First-principles data

When intermetallic TaNiCo$_{2}$ (P4/mmm) is calculated with EAM (force field), the elastic stiffness constant C$_{44}$ is 114.8 GPa, the Poisson's ratio ν$_{H}$ in the Hill approximation is 0.333, the v$_{L}$ (polycrystal) is 5.214 km s⁻¹, the transverse sound velocity v$_{t}$ of the polycrystalline aggregate is 2.612 km s⁻¹ and the Debye temperature from elastic constants is 379.1 K.

When wurtzite CdSe (P6$_{3}$mc) is calculated with Stillinger-Weber (force field), the elastic stiffness constant C$_{44}$ is 28.93 GPa, the Poisson's ratio ν$_{H}$ in the Hill approximation is 0.255, the v$_{L}$ (polycrystal) is 4.073 km s⁻¹, the transverse sound velocity v$_{t}$ of the polycrystalline aggregate is 2.335 km s⁻¹ and the Debye temperature from elastic constants is 255.3 K. Experimentally, it has a C44 of 13.4 GPa (hexagonal, single crystal, 298 K), a Poisson's ratio of 0.37, a longitudinal speed of sound of 3.68 km/s (polycrystal, 295 K, ultrasonic pulse-echo), a transverse speed of sound of 1.59 km/s and a Debye temperature of 180 K.

When ordered CuS$_{0.8}$Te$_{0.2}$ (I$\bar{4}$) is calculated with MACE-MPA-0 (machine-learned potential), the elastic stiffness constant C$_{44}$ is 26.45 GPa, the Poisson's ratio ν$_{H}$ in the Hill approximation is 0.386, the v$_{L}$ (polycrystal) is 4.354 km s⁻¹, the transverse sound velocity v$_{t}$ of the polycrystalline aggregate is 1.876 km s⁻¹ and the Debye temperature from elastic constants is 235.5 K.

We ran MACE-MPA-0 (machine-learned potential) on intermetallic RuCu$_{8}$ (I4/mmm) and found that its elastic stiffness constant C$_{44}$ is 88.76 GPa, its Poisson's ratio ν$_{H}$ in the Hill approximation is 0.339, its v$_{L}$ (polycrystal) is 4.847 km s⁻¹, its transverse sound velocity v$_{t}$ of the polycrystalline aggregate is 2.394 km s⁻¹ and its Debye temperature from elastic constants is 346.6 K.

We ran DFT-r2SCAN on ZrRu$_{2}$N (zirconium ruthenium nitride) (P4/nmm) (on the lattice of ZrNb2N) (remark: doubtful) and found that its elastic stiffness constant C$_{44}$ is 61.38 GPa, its Poisson's ratio ν$_{H}$ in the Hill approximation is 0.245, its v$_{L}$ (polycrystal) is 4.795 km s⁻¹, its transverse sound velocity v$_{t}$ of the polycrystalline aggregate is 2.787 km s⁻¹ and its Debye temperature from elastic constants is 370.2 K.

We ran DFT-r2SCAN on In$_{3}$Ga$_{3}$Sb$_{2}$As$_{4}$ (P3m1) and found that its elastic stiffness constant C$_{44}$ is 24.59 GPa, its Poisson's ratio ν$_{H}$ in the Hill approximation is 0.268, its empirically predicted hardness H$_{V}$ is 4.551 GPa, its v$_{L}$ (polycrystal) is 4.168 km s⁻¹, its transverse sound velocity v$_{t}$ of the polycrystalline aggregate is 2.348 km s⁻¹ and its Debye temperature from elastic constants is 256.8 K.

We ran MACE-MPA-0 (machine-learned potential) on intermetallic CoAg$_{2}$Cu$_{2}$ (I4/mmm) and found that its elastic stiffness constant C$_{44}$ is 58.60 GPa, its Poisson's ratio ν$_{H}$ in the Hill approximation is 0.346, its v$_{L}$ (polycrystal) is 4.125 km s⁻¹, its transverse sound velocity v$_{t}$ of the polycrystalline aggregate is 2.000 km s⁻¹ and its Debye temperature from elastic constants is 275.9 K.

When Nb4AlC2 (R-3m) is calculated with PET-MAD-S 1.6 (machine-learned potential), the elastic stiffness constant C$_{44}$ is 72.09 GPa, the Poisson's ratio ν$_{H}$ in the Hill approximation is 0.302, the v$_{L}$ (polycrystal) is 6.547 km s⁻¹, the transverse sound velocity v$_{t}$ of the polycrystalline aggregate is 3.484 km s⁻¹ and the Debye temperature from elastic constants is 476.0 K.

We ran SOGGA11 on chalcopyrite ZnGeAs$_{2}$ and found that its elastic stiffness constant C$_{44}$ is 41.49 GPa, its Poisson's ratio ν$_{H}$ in the Hill approximation is 0.308, its v$_{L}$ (polycrystal) is 4.592 km s⁻¹, its transverse sound velocity v$_{t}$ of the polycrystalline aggregate is 2.420 km s⁻¹ and its Debye temperature from elastic constants is 284.7 K. Experimentally, it has a transverse speed of sound of 2.73 km/s and a Debye temperature of 263 K (from elastic constants).

We ran MACE-MPA-0 (machine-learned potential) on Re3ZrS4Te4 (R3m) and found that its elastic stiffness constant C$_{44}$ is 13.49 GPa, its Poisson's ratio ν$_{H}$ in the Hill approximation is 0.328, its v$_{L}$ (polycrystal) is 3.314 km s⁻¹, its transverse sound velocity v$_{t}$ of the polycrystalline aggregate is 1.675 km s⁻¹ and its Debye temperature from elastic constants is 196.0 K.

We ran SevenNet-0 (machine-learned potential) on Ba$_{2}$NiAgN (barium nickel silver nitride) (P4/mmm) and found that its elastic stiffness constant C$_{44}$ is 8.87 GPa, its Poisson's ratio ν$_{H}$ in the Hill approximation is 0.331, its v$_{L}$ (polycrystal) is 3.327 km s⁻¹, its transverse sound velocity v$_{t}$ of the polycrystalline aggregate is 1.673 km s⁻¹ and its Debye temperature from elastic constants is 190.3 K.

We ran EAM (force field) on intermetallic Ti$_{4}$FeCu$_{3}$ (P4/mmm) and found that its elastic stiffness constant C$_{44}$ is 86.68 GPa and its Poisson's ratio ν$_{H}$ in the Hill approximation is 0.348.

We ran PET-MAD-S 1.6 (machine-learned potential) on intermetallic SrMgCu$_{2}$Ga$_{2}$ (P$\bar{3}$m1) and found that its elastic stiffness constant C$_{44}$ is 27.35 GPa, its Poisson's ratio ν$_{H}$ in the Hill approximation is 0.250, its v$_{L}$ (polycrystal) is 4.583 km s⁻¹, its transverse sound velocity v$_{t}$ of the polycrystalline aggregate is 2.645 km s⁻¹ and its Debye temperature from elastic constants is 325.6 K.

When Cd$_{2}$SiTe$_{4}$ (I$\bar{4}$2m) (on the lattice of Hg2SiTe4) is calculated with MACE-MPA-0 (machine-learned potential), the elastic stiffness constant C$_{44}$ is 15.96 GPa, the Poisson's ratio ν$_{H}$ in the Hill approximation is 0.275, the v$_{L}$ (polycrystal) is 2.613 km s⁻¹, the transverse sound velocity v$_{t}$ of the polycrystalline aggregate is 1.455 km s⁻¹ and the Debye temperature from elastic constants is 146.0 K.

When In$_{3}$GaSe$_{3}$S (R3m) is calculated with SevenNet-l3i5+D3(BJ) (machine-learned potential), the elastic stiffness constant C$_{44}$ is 7.18 GPa and the Poisson's ratio ν$_{H}$ in the Hill approximation is 0.323.

We ran PET-MAD-S 1.6+D3(BJ) (machine-learned potential) on Mg$_{2}$HgZn$_{2}$Te$_{5}$ (magnesium mercury zinc telluride) (I$\bar{4}$m2) and found that its elastic stiffness constant C$_{44}$ is 22.75 GPa, its Poisson's ratio ν$_{H}$ in the Hill approximation is 0.325, its v$_{L}$ (polycrystal) is 3.455 km s⁻¹, its transverse sound velocity v$_{t}$ of the polycrystalline aggregate is 1.761 km s⁻¹ and its Debye temperature from elastic constants is 186.5 K.

We ran DFT-r2SCAN on K$_{3}$Au$_{3}$As$_{2}$ (potassium gold arsenide) (R$\bar{3}$m) and found that its elastic stiffness constant C$_{44}$ is 11.01 GPa, its Poisson's ratio ν$_{H}$ in the Hill approximation is 0.329, its v$_{L}$ (polycrystal) is 2.459 km s⁻¹, its transverse sound velocity v$_{t}$ of the polycrystalline aggregate is 1.240 km s⁻¹ and its Debye temperature from elastic constants is 136.8 K.

When intermetallic Zr$_{2}$PdCu (P4/mmm) is calculated with PET-OMAD-S (machine-learned potential), the elastic stiffness constant C$_{44}$ is 42.63 GPa, the Poisson's ratio ν$_{H}$ in the Hill approximation is 0.431, the v$_{L}$ (polycrystal) is 4.241 km s⁻¹, the transverse sound velocity v$_{t}$ of the polycrystalline aggregate is 1.474 km s⁻¹ and the Debye temperature from elastic constants is 192.7 K.

We ran PET-OMat-S (machine-learned potential) on intermetallic Y$_{2}$Zn$_{2}$Al (P4/mbm) and found that its elastic stiffness constant C$_{44}$ is 45.07 GPa, its maximum phonon frequency at Γ (simulation cell) is 217.2 cm^-1, its Poisson's ratio ν$_{H}$ in the Hill approximation is 0.303, its v$_{L}$ (polycrystal) is 4.510 km s⁻¹, its transverse sound velocity v$_{t}$ of the polycrystalline aggregate is 2.399 km s⁻¹ and its Debye temperature from elastic constants is 285.7 K.

We ran PET-OMat-S (machine-learned potential) on intermetallic Sc$_{3}$Cu$_{2}$Zn (P4/mmm) and found that its elastic stiffness constant C$_{44}$ is 51.66 GPa, its Poisson's ratio ν$_{H}$ in the Hill approximation is 0.287, its v$_{L}$ (polycrystal) is 5.085 km s⁻¹, its transverse sound velocity v$_{t}$ of the polycrystalline aggregate is 2.780 km s⁻¹ and its Debye temperature from elastic constants is 353.9 K.

When PrScSb (praseodymium scandium antimonide) (I4/mmm) is calculated with PET-OMat-S (machine-learned potential), the elastic stiffness constant C$_{44}$ is 27.36 GPa, the Poisson's ratio ν$_{H}$ in the Hill approximation is 0.277, the v$_{L}$ (polycrystal) is 4.188 km s⁻¹, the transverse sound velocity v$_{t}$ of the polycrystalline aggregate is 2.326 km s⁻¹ and the Debye temperature from elastic constants is 254.1 K.

We ran PET-OMat-S (machine-learned potential) on CeFe3B2 (P6/mmm) and found that its elastic stiffness constant C$_{44}$ is 105.1 GPa, its Poisson's ratio ν$_{H}$ in the Hill approximation is 0.283, its v$_{L}$ (polycrystal) is 6.343 km s⁻¹, its transverse sound velocity v$_{t}$ of the polycrystalline aggregate is 3.488 km s⁻¹ and its Debye temperature from elastic constants is 519.9 K.

When Mo$_{3}$RuN$_{4}$ (molybdenum ruthenium nitride) (P$\bar{3}$m1) is calculated with PET-MAD-S 1.6 (machine-learned potential) (remark: doubtful: the cell is unstable against strain in DFT), the elastic stiffness constant C$_{44}$ is 136.3 GPa, the Poisson's ratio ν$_{H}$ in the Hill approximation is 0.316, the v$_{L}$ (polycrystal) is 6.702 km s⁻¹, the transverse sound velocity v$_{t}$ of the polycrystalline aggregate is 3.477 km s⁻¹ and the Debye temperature from elastic constants is 539.2 K.

When Sb$_{2}$ScAlO$_{6}$ (R3m) is calculated with MACE-MPA-0 (machine-learned potential), the elastic stiffness constant C$_{44}$ is 23.78 GPa, the maximum phonon frequency at Γ (simulation cell) is 701.6 cm^-1, the mixing enthalpy with respect to R3m SbAlO$_{3}$ and R3m SbScO$_{3}$ is 5.223 meV/atom, the Poisson's ratio ν$_{H}$ in the Hill approximation is 0.323, the v$_{L}$ (polycrystal) is 5.320 km s⁻¹ and the transverse sound velocity v$_{t}$ of the polycrystalline aggregate is 2.718 km s⁻¹.